First-principles data

Within PBEsol+DMFT, NbCoNiAl (F-43m) is found to have an electronic heat capacity coefficient γ of 18.496 mJ/(mol K²). BaAg₅ (P6/mmm) was studied in r2SCAN meta-GGA, where its vibrational entropy (50 K) equals 56.4 J/(mol K), its vibrational entropy (100 K) equals 133.2 J/(mol K), its vibrational entropy (200 K) equals 228.6 J/(mol K), its vibrational entropy (298 K) equals 286.8 J/(mol K), its vibrational entropy (600 K) equals 390.6 J/(mol K) and its vibrational entropy (1000 K) equals 466.8 J/(mol K). DyPt3B (P4mm) was studied in r2SCAN meta-GGA (remark: 4f levels left out), where its energy above hull equals 0.0 meV/atom, its states at Fermi level equals 0.16 per eV per atom, its unenhanced Sommerfeld coefficient equals 1.85 mJ/(mol K²), its density equals 16 g/cm³ and its formation energy with spin-orbit coupling equals -0.991 eV/atom. Ca₃ZnIn₂ (Cmmm) was studied in r2SCAN meta-GGA, where its energy above hull equals 26 meV/atom, its cohesive energy equals 2.55 eV/atom, its states at Fermi level equals 0.51 per eV per atom, its unenhanced Sommerfeld coefficient equals 7.20 mJ/(mol K²) and its density equals 4.25 g/cm³. TiCo₂Se₃ (P2₁/m) was studied in PBEsol+DMFT, where its electronic heat capacity coefficient γ equals 60.96 mJ/(mol K²). MoCu₂ (I4/mmm) was studied in PBEsol+DMFT, where its electronic heat capacity coefficient γ equals 4.797 mJ/(mol K²). As measured, CoTe2 (Pnnm) has a Sommerfeld coefficient of 12.45 mJ/(mol K²) (below 7 K, from the heat capacity, on a single crystal). 1T-CoTe₂ was studied in PBEsol+SOC, where its superconducting gap equals 0.091 meV, its London penetration depth equals 53 nm, its coherence length equals 910 nm, its Sommerfeld coefficient with phonon enhancement equals 5.0 mJ/(K² mol of formula units), its states of both spins at Fermi level equals 0.48 per eV per atom and its plasma energy equals 4.5 eV. Within r2SCAN meta-GGA, La₂FeGe₂ (C2/m) is found to have an energy above hull of 89 meV/atom, a cohesive energy of 4.72 eV/atom, a states at Fermi level of 0.35 per eV per atom, an unenhanced Sommerfeld coefficient of 4.10 mJ/(mol K²) and a density of 6.65 g/cm³. Within r2SCAN meta-GGA, WNi₂Rh (Pnma) is found to have an energy above hull of 0.0 meV/atom, a cohesive energy of 5.83 eV/atom, a states at Fermi level of 0.63 per eV per atom, an unenhanced Sommerfeld coefficient of 5.92 mJ/(mol K²), a density of 13.45 g/cm³ and a formation energy with spin-orbit coupling of -0.143 eV/atom. Within r2SCAN meta-GGA, Zr4Co7Si6 (Im-3m) is found to have an energy above hull of 22 meV/atom, a cohesive energy of 5.64 eV/atom, a states at Fermi level of 0.35 per eV per atom, an unenhanced Sommerfeld coefficient of 13.9 mJ/(mol K²) and a density of 6.89 g/cm³. MgCuSi (P4/nmm) was studied in DFT (PBEsol), where its lowest optical phonon at the zone centre (negative if imaginary) equals 132.2 cm⁻¹, its mean linear thermal expansion coefficient at 300 K equals 14.78 10⁻⁶/K, its mean Grüneisen parameter at 300 K equals 1.609, its heat capacity at constant pressure at 300 K equals 70.23 J/(mol K) and its entropy at 298.15 K equals 84.27 J/(mol K). BaSr4Te5 (I4/mmm) was studied in r2SCAN+rVV10, where its isochoric heat capacity (50 K) equals 142 J/(mol K), its isochoric heat capacity (100 K) equals 213 J/(mol K), its isochoric heat capacity (200 K) equals 239 J/(mol K), its isochoric heat capacity (298 K) equals 245 J/(mol K), its isochoric heat capacity (600 K) equals 248 J/(mol K) and its isochoric heat capacity (1000 K) equals 249 J/(mol K). Within r2SCAN meta-GGA, TaW₄Ge₂Si₈ (I4/mmm) is found to have an energy above hull of 55 meV/atom, a cohesive energy of 5.91 eV/atom, a states at Fermi level of 0.15 per eV per atom, an unenhanced Sommerfeld coefficient of 5.2 mJ/(mol K²), a density of 10.23 g/cm³ and a formation energy with spin-orbit coupling of -0.231 eV/atom. Within r2SCAN+U, Mg₃Cr₂Si₃O₁₂ (Ia-3d) is found to have an isochoric heat capacity (50 K) of 28 J/(mol K), an isochoric heat capacity (100 K) of 110 J/(mol K), an isochoric heat capacity (200 K) of 252 J/(mol K), an isochoric heat capacity (298 K) of 336 J/(mol K), an isochoric heat capacity (600 K) of 442 J/(mol K) and an isochoric heat capacity (1000 K) of 476 J/(mol K). Ca₂Co₂BSi (C2/m) was studied in PBEsol+DMFT, where its electronic heat capacity coefficient γ equals 10.266 mJ/(mol K²). NdCo4B (P6/mmm) was studied in r2SCAN meta-GGA, where its energy above hull equals 77 meV/atom, its states at Fermi level equals 0.52 per eV per atom, its unenhanced Sommerfeld coefficient equals 7.32 mJ/(mol K²), its density equals 8.47 g/cm³ and its net moment without 4f moments equals 4.4 μB per formula unit. AgCN₄H₄ (P-1) was studied in r2SCAN+rVV10, where its isochoric heat capacity (50 K) equals 36 J/(mol K), its isochoric heat capacity (100 K) equals 65 J/(mol K), its isochoric heat capacity (200 K) equals 96 J/(mol K), its isochoric heat capacity (298 K) equals 117 J/(mol K), its isochoric heat capacity (600 K) equals 164 J/(mol K) and its isochoric heat capacity (1000 K) equals 198 J/(mol K). Within r2SCAN meta-GGA, Ag₃GeSe₂S₂ (C2) is found to have a vibrational entropy (50 K) of 68.8 J/(mol K), a vibrational entropy (100 K) of 145.6 J/(mol K), a vibrational entropy (200 K) of 255.2 J/(mol K), a vibrational entropy (298 K) of 328.8 J/(mol K), a vibrational entropy (600 K) of 464.0 J/(mol K) and a vibrational entropy (1000 K) of 564.8 J/(mol K). Within r2SCAN meta-GGA, MgPd₂ (C2/m) is found to have an energy above hull of 14 meV/atom, a cohesive energy of 3.88 eV/atom, a states at Fermi level of 0.31 per eV per atom, an unenhanced Sommerfeld coefficient of 2.19 mJ/(mol K²) and a density of 8.54 g/cm³. Within r2SCAN meta-GGA, CaScSi₂ (Amm2) is found to have an energy above hull of 107 meV/atom, a cohesive energy of 4.49 eV/atom, a states at Fermi level of 0.56 per eV per atom, an unenhanced Sommerfeld coefficient of 5.24 mJ/(mol K²) and a density of 2.84 g/cm³. Experiment gives BeO (P63mc) a heat capacity of 26.2 J/(mol K) (298 K). wurtzite BeO (P63mc) was studied in r2SCAN, harmonic, at constant volume, where its harmonic heat capacity at 298 K by r2SCAN equals 25.0 J/(mol K). Within r2SCAN meta-GGA, Sc₃In₂N₅ (Immm) is found to have a lowest optical phonon at the zone centre (negative if imaginary) of 113.6 cm⁻¹, a mean linear thermal expansion coefficient at 300 K of 8.571 10⁻⁶/K, a mean Grüneisen parameter at 300 K of 1.889, a heat capacity at constant pressure at 300 K of 200.6 J/(mol K) and an entropy at 298.15 K of 190.8 J/(mol K). Within PET-OMAD-S (machine-learned potential), BaSe (P63/mmc) is found to have a lowest optical phonon at the zone centre (negative if imaginary) of 73.57 cm⁻¹, a mean linear thermal expansion coefficient at 300 K of 13.56 10⁻⁶/K, a thermal expansion coefficient across the c axis at 300 K of 10.83 10⁻⁶/K, a thermal expansion coefficient along the c axis at 300 K of 19.02 10⁻⁶/K, a mean Grüneisen parameter at 300 K of 1.263 and a heat capacity at constant pressure at 300 K of 49.72 J/(mol K). Ru4Al3Si (R-3m) was studied in r2SCAN meta-GGA, where its energy above hull equals 0.0 meV/atom, its cohesive energy equals 5.83 eV/atom, its states at Fermi level equals 0.64 per eV per atom, its unenhanced Sommerfeld coefficient equals 12.00 mJ/(mol K²) and its density equals 8.22 g/cm³.